Calculated properties

formula  symmetry  system  lab value  functional  remark  result
FeSb2Ti6  P-62m  -  -  DFT-PBE  -  calculated energy gap 0.00 eV
ZnSb2O6  P42/mnm  -  volume = 11.19 Å³/atom (diffraction)  hybrid DFT (HSE06)  -  volume per atom 11.3 Å^3/atom
ZrSnS2Se2  Pm  sheet, 2 layers  -  DFT (LDA)  -  cleavage energy E_cl 0.21 J m-2
W2Zr  Fd-3m  biaxially strained by +1% in the (110) plane  unstrained W2Zr (Fd-3m): volume = 18.40 Å³/atom (diffraction)  DFT (r2SCAN)  -  volume per atom 18.7 Å^3/atom
3R-AlCuO2  -  at 16 GPa  -  DFT-PBEsol  -  birefringence Δn (n_e − n_o) -0.414
B2Be2EuO6  P-1  -  -  DFT (r2SCAN)  -  ρ 4.23 g/cc; E_hull (compound itself excluded from the hull) 35 meV atom⁻¹; cohesive energy 6.44 eV atom⁻¹
Pt6Bi2P  I4/mmm  -  -  DFT-PBE  -  volume per atom 18.5 Å^3/atom
Ca5Ge3  I4/mcm  -  volume = 27.69 Å³/atom (diffraction)  a learned potential, at 300 K with vibrations, on a structure that the potential relaxed and DFT didn't  -  mean atomic volume at room temperature from a machine-learned force field with lattice vibrations 27.58 Å^3/atom
ClFO3Si2  P1  -  -  r2SCAN+rVV10  -  exfoliation energy per unit area 6.9 meV Å⁻²
As6Ca5Ti2  Pbam  -  -  hybrid DFT (HSE06)  -  calculated energy gap 1.38 eV
TlPt2O3  R-3m  -  -  r2SCAN+rVV10  -  enthalpy of formation -0.57 eV atom⁻¹
BrCl2CsPb perovskite  P4/mmm  under uniaxial strain of -3% in the [100] direction  -  DFT-PBEsol  -  volume per atom 36.4 Å^3/atom
CdH4Na2  P21/m  -  -  DFT (r2SCAN)  -  ρ 2.59 g/cc; E_hull (compound itself excluded from the hull) 47 meV atom⁻¹; cohesive energy 1.91 eV atom⁻¹
RhZr2  I4/mmm  -  -  r2SCAN+rVV10  -  enthalpy of formation -0.59 eV atom⁻¹
InScAl2N4  R-3m  -  -  DFT-PBEsol  -  lowest zone-center optical phonon frequency (negative if imaginary) 116.4 cm⁻¹; average high-frequency dielectric constant 7.652; directionally averaged long-wavelength refractive index 2.766; birefringence Δn (n_e − n_o) 0.026
cubic perovskite H3KMg  -  -  -  DFT (r2SCAN)  -  ρ 1.73 g/cc; E_hull (compound itself excluded from the hull) -17 meV atom⁻¹; cohesive energy 2.27 eV atom⁻¹
graphite (C)  P63/mmc  sheet, 1 layer  -  DFT (LDA)  doubtful: the reference from which the result counts may be unsound  cleavage energy E_cl 0.14 J m-2
Mo2O7Pb  Cmc21  -  -  DFT (r2SCAN)  -  volume per atom 13.1 Å^3/atom
Ba2CuN2  I4/mmm  -  -  r2SCAN+rVV10  -  net magnetization 0.20 μ_B/atom
TiS2  I41/amd  -  TiS2 (C2/m): volume = 39.12 Å³/atom (diffraction)  DFT (LDA)  -  volume per atom 18.0 Å^3/atom
Hg2Na  P6/mmm  -  volume = 23.58 Å³/atom (diffraction)  DFT-PBEsol  -  volume per atom 23.5 Å^3/atom
KPd2Te3  R-3m  -  -  DFT (r2SCAN)  -  enthalpy of formation -0.63 eV atom⁻¹
Cl5F2KMo2  C2  -  -  hybrid DFT (HSE06)  -  calculated E_g (direct) 3.72 eV
O3RaSb  Fm-3m  -  -  hybrid DFT (HSE06)  -  calculated energy gap 1.45 eV
Lu2O2(SO3)  Cc  -  -  DFT (r2SCAN)  -  ρ 7.84 g/cc; E_hull (compound itself excluded from the hull) 108 meV atom⁻¹; cohesive energy 6.09 eV atom⁻¹
Al2TaO5F  C2/m  -  -  hybrid DFT (HSE06)  -  calculated E_g (direct) 5.91 eV
CaCdLi  Imm2  -  -  DFT (r2SCAN)  -  net magnetization 0.00 μ_B/atom
TmTe2  P4/nmm  -  -  r2SCAN+rVV10  4f moments left out  net magnetization 0.00 μ_B/atom
CuAuTe2  Pmm2  -  -  DFT (r2SCAN)  -  ρ 8.53 g/cc; E_hull (compound itself excluded from the hull) 104 meV atom⁻¹; cohesive energy 2.95 eV atom⁻¹; total DOS at the Fermi energy 0.36 per eV per atom
SrPbSn  C2/m  -  -  DFT (r2SCAN)  -  ρ 6.86 g/cc; cohesive energy 3.13 eV atom⁻¹; total DOS at the Fermi energy 0.519 per eV per atom
KIn2  P6/mmm  -  -  DFT (r2SCAN)  -  volume per atom 31.8 Å^3/atom
MgZnO2  P4/mmm  -  -  rigid-ion Morse (force field)  -  highest Γ-point phonon frequency of the simulation cell 661.5 cm⁻¹; ΔE_mix vs. Fm-3m ZnO and Fm-3m MgO 3.407 meV atom⁻¹